Simulation summary

We ran r2SCAN on tetragonal tin(II) fluoride (remark: without LO-TO splitting) and found that its highest-frequency Γ mode without LO–TO splitting is 451 cm-1. When orthorhombic CN2OS2 in P2_12_12_1, #19 (at p = 2 GPa) is calculated with r2SCAN+D3(BJ) (remark: without LO-TO splitting), the highest-frequency Γ mode without LO–TO splitting is 2224 cm-1. When orthorhombic magnesium orthogermanate (Mg2GeO4) in Imma, #74 is calculated with PET-OMAD-S (machine-learned potential) (remark: without LO-TO splitting), the highest-frequency Γ mode without LO–TO splitting is 684 cm-1. In the lab, Mg2GeO4 (Fd-3m) shows a highest zone-centre phonon of 777 cm⁻¹ (powder, Raman). When triclinic CuGeF6 in P-1, #2 (ε_biax = -1.5% in the (001) plane, all other strains zero) is calculated with PBEsol (remark: without LO-TO splitting), the highest-frequency Γ mode without LO–TO splitting is 639 cm-1.